r2SCAN predicts that trigonal magnesium bismuthide has a theoretical band gap of 0.3 eV. In experiments on Mg3Bi2 (amorphous), the optical gap is 0.15 eV (film, possibly lowered by composition fluctuations, optical measurements).
DD-RSH-CAM gives SrSbAsO6 in P312 a theoretical band gap of 6.9 eV.
HSE06 predicts that LiBiZn7Sn3O16 in P2 has a theoretical band gap of 2.5 eV.
HSE06 gives manganese(II) arsenate in P21/c, monoclinic a theoretical band gap of 3.1 eV.
PBEsol+SOC gives MnV4W in F-43m a theoretical band gap of 0.0 eV.
HSE06 predicts that Co3Cu in R-3m, rhombohedral has a theoretical band gap of 0.0 eV.
r2SCAN gives the (100) facet of Hf2ZrN in Cmmm, orthorhombic (t_film = 7.2 Å) a theoretical band gap of 0.0 eV.
evGW@r2SCAN gives monoclinic tetrathiafulvalene (C6H4S4) a theoretical band gap of 3.6 eV.
HSE06 predicts that Pb5Se3Te2 in C2/m, monoclinic (P = 1.5 GPa) has a theoretical band gap of 0.8 eV.
GW (G₀W₀@r2SCAN) gives MgHgZn2Se4 in I-42m, tetragonal a theoretical band gap of 2.3 eV.
r2SCAN+rVV10 predicts that CuCl5 in P2/m has a theoretical band gap of 0.0 eV.
HSE06 gives Ag2PbZrCl8 in P-1, triclinic a theoretical band gap of 3.2 eV.
HSE06 gives K2Na2PoS in P4/nmm, tetragonal a theoretical band gap of 2.1 eV.
HSE06 gives UZr4N5 in I4/m, tetragonal a theoretical band gap of 0.0 eV.
HSE06 gives Li2AgP4O12 in P-1, triclinic a theoretical band gap of 2.5 eV.
HSE06 gives In4Ge2O8(OH)F3 in Pc, monoclinic a theoretical band gap of 4.0 eV.
HSE06 gives Mn8O10Cl3 in P1, triclinic a theoretical band gap of 2.5 eV.
r2SCAN gives inverse spinel copper cobaltite in Imma, orthorhombic a theoretical band gap of 0.1 eV. Experimentally, CuCo2O4 (spinel, Fd-3m) has an optical gap of 1.38 eV (powder, direct transition, 32 nm crystallites, diffuse reflectance).
QSGW predicts that Sr2HfS4 in Pbam, orthorhombic ([010] axis strained uniaxially by +1%) has a theoretical band gap of 3.1 eV.
vdW-DF3-opt1 predicts that CrRu3 in Pmmn, orthorhombic has a theoretical band gap of 0.0 eV.
r2SCAN predicts that Y2Ni4IrAs3 in P-4m2 has a theoretical band gap of 0.0 eV.
HSEsol predicts that K3GdF6 in P21/c, monoclinic has a theoretical band gap of 8.3 eV.
PBEsol+DMFT gives BaSrFe2O6 in P4/mmm, tetragonal (shear strain of +4.5% between the [001] and [100] directions) a theoretical band gap of 0.0 eV.
GW (G₀W₀@PBE) gives MgPtSi in F-43m, cubic a theoretical band gap of 0.0 eV. As measured, MgPtSi (phase not stated) has a band gap of 0 eV (a metal, no gap).
HSE06 with spin-orbit coupling gives scandium antimonide in F-43m, cubic a theoretical band gap of 2.0 eV.
HSE06 predicts that FePdPt2O6 in Cmmm, orthorhombic has a theoretical band gap of 1.7 eV.
HSE06 predicts that β-silicon triboride has a theoretical band gap of 2.2 eV. Experimentally, it has a band gap of 2.0 eV (diffuse reflectance).
evGW0@r2SCAN predicts that MnAl2Te4 in I-42m, tetragonal (shear strain of +2.25% between the [001] and [110] directions) has a theoretical band gap of 2.6 eV.
HSE06 gives NaLiTi2H2F12 in C2/c, monoclinic a theoretical band gap of 6.9 eV.
PBEsol predicts that tantalum pentoxide in Pmmn, orthorhombic has a theoretical band gap of 2.1 eV. Experimentally, Ta2O5 (phase not stated) has a band gap of 3.85 eV (crystalline).
HSE06 gives PtC10N2H8Cl4 in P-1 a theoretical band gap of 3.5 eV.
HSE06 gives C8H21NO4S in P-1 a theoretical band gap of 7.7 eV.